Computed values

Compound & Space group & Functional & Result & experiment \\
\hline
Zn8Ga15ZrO32 & R-3m & GGA-PBEsol & modulus of elasticity in shear 75 GPa; Young's modulus 198 GPa & - \\
BaEr4Si5O17 & P21/m & r²SCAN & modulus of elasticity in shear 58.0 GPa; Young's modulus 151 GPa; ν 0.30; theoretical density 5.72 g cm⁻³; bulk modulus 124 GPa; universal anisotropic index 0.68 & - \\
m-lanthanum niobate & - & r²SCAN & modulus of elasticity in shear 39.1 GPa; Young's modulus 104 GPa; ν 0.33; theoretical density 5.85 g cm⁻³; bulk modulus 86.4 GPa; universal anisotropic index 3.3 & density = 5.906 g/cm³ (monoclinic, powder, X-ray density, XRD unit cell), bulk modulus = 111 GPa (high-pressure study to 3.3 GPa) \\
Ca-Y-Mg compound Ca4YMg5 & P4/mmm & r²SCAN & modulus of elasticity in shear 18.0 GPa; Young's modulus 44.8 GPa; ν 0.24; theoretical density 2.01 g cm⁻³; bulk modulus 29.2 GPa; universal anisotropic index 2.8 & - \\
SrHBr (strontium hydride bromide) & P4/nmm & r²SCAN & modulus of elasticity in shear 22.1 GPa; Young's modulus 55.0 GPa; ν 0.25; theoretical density 4.28 g cm⁻³; bulk modulus 34.9 GPa; universal anisotropic index 0.92 & density = 4.22 g/cm³ (PbClF type, 298 K) \\
CaGa4Se7 & Pmn21 & r²SCAN+rVV10 & modulus of elasticity in shear 14.9 GPa; Young's modulus 37.0 GPa; ν 0.24; theoretical density 4.55 g cm⁻³; bulk modulus 23.7 GPa; universal anisotropic index 0.71 & - \\
thallium silver cadmium telluride (TlAgCdTe3) & Cm & r²SCAN+rVV10 & modulus of elasticity in shear 12 GPa; Young's modulus 33 GPa & - \\
copper gold gallium telluride (Cu2AuGaTe4) & I-42m & r²SCAN+rVV10 & modulus of elasticity in shear 11.0 GPa; Young's modulus 31.1 GPa; ν 0.42; theoretical density 6.99 g cm⁻³; bulk modulus 61.7 GPa; universal anisotropic index 3.6 & - \\
palladium bismuth phosphide (Pd6Bi2P) & Fm-3m & r²SCAN & modulus of elasticity in shear 18.9 GPa; Young's modulus 54.2 GPa; ν 0.43; theoretical density 11.3 g cm⁻³; bulk modulus 134 GPa; universal anisotropic index 0.36 & - \\
CuMn3O7 & P-1 & r²SCAN+U & modulus of elasticity in shear 52 GPa; Young's modulus 135 GPa & - \\
Ti4MgN2S & P-6m2 & r²SCAN & modulus of elasticity in shear 93.6 GPa; Young's modulus 228 GPa; ν 0.22; theoretical density 4.27 g cm⁻³; bulk modulus 135 GPa; universal anisotropic index 0.02 & - \\
V(C4O4)F·2H2O & P21/c & r²SCAN+U+rVV10 & modulus of elasticity in shear 21.8 GPa; Young's modulus 54.4 GPa; ν 0.25; theoretical density 2.28 g cm⁻³; bulk modulus 22.9 GPa; universal anisotropic index 7.6 & - \\
ytterbium nickel silicide (Yb3Ni6Si2) & Im-3m & r²SCAN & modulus of elasticity in shear 67.7 GPa; Young's modulus 169 GPa; ν 0.25; theoretical density 9.45 g cm⁻³; bulk modulus 113 GPa; universal anisotropic index 0.33 & - \\
Cu3In2Ga3P2S6 & I-43m & r²SCAN+rVV10 & modulus of elasticity in shear 36 GPa; Young's modulus 94 GPa & - \\
Ca-Pt-Zn compound CaPtZn11 & C2/m & r²SCAN & modulus of elasticity in shear 36.5 GPa; Young's modulus 96.7 GPa; ν 0.33; theoretical density 7.88 g cm⁻³; bulk modulus 92.1 GPa & - \\
Ba5Ge3F & I4/mcm & r²SCAN & modulus of elasticity in shear 17.3 GPa; Young's modulus 43.6 GPa; ν 0.26; theoretical density 5.09 g cm⁻³; bulk modulus 29.8 GPa; universal anisotropic index 0.22 & - \\
Ta-Mn-Fe-Al compound Ta3Mn7FeAl & P3m1 & r²SCAN & modulus of elasticity in shear 100 GPa; Young's modulus 241 GPa; ν 0.20; theoretical density 10.3 g cm⁻³; bulk modulus 133 GPa; universal anisotropic index 0.05 & - \\
half-Heusler BiRhZr & - & r²SCAN & modulus of elasticity in shear 57.0 GPa; Young's modulus 150 GPa; ν 0.31; theoretical density 10.2 g cm⁻³; bulk modulus 134 GPa; universal anisotropic index 0.01 & - \\
cesium indium iodide (CsInI2) & P2_1/c & r²SCAN+rVV10 & modulus of elasticity in shear 5 GPa; Young's modulus 13 GPa & - \\
Mg3MoPd12 & P4/mmm & r²SCAN & modulus of elasticity in shear 58.3 GPa; Young's modulus 156 GPa; ν 0.34; theoretical density 9.94 g cm⁻³; bulk modulus 157 GPa; universal anisotropic index 1.1 & - \\
Mg2TiNbO5N & P1 & r²SCAN & modulus of elasticity in shear 88 GPa; Young's modulus 224 GPa & - \\
La-Mg compound La5Mg3 & P4/mmm & r²SCAN & modulus of elasticity in shear 19.5 GPa; Young's modulus 48.0 GPa; ν 0.23; theoretical density 4.77 g cm⁻³; bulk modulus 30.0 GPa; universal anisotropic index 2.4 & - \\
In5As3Se3 & Cm & r²SCAN+rVV10 & modulus of elasticity in shear 20 GPa; Young's modulus 52 GPa & - \\
sodium silver iodide (NaAgI2) & P4/mmm & r²SCAN+rVV10 & modulus of elasticity in shear 12.3 GPa; Young's modulus 32.5 GPa & - \\